First-principles data

When GaS (P63/mmc) is measured, the thermal conductivity is 10 W/(m K) (single crystal, in the basal plane, 295 K, steady-state heat flow). GaS (gallium sulfide) (space group R3̄m) was studied in r²SCAN+D3(BJ) (remark: doubtful), where its lattice thermal conductivity in the c direction at 300 K equals 2.341 W/(m K).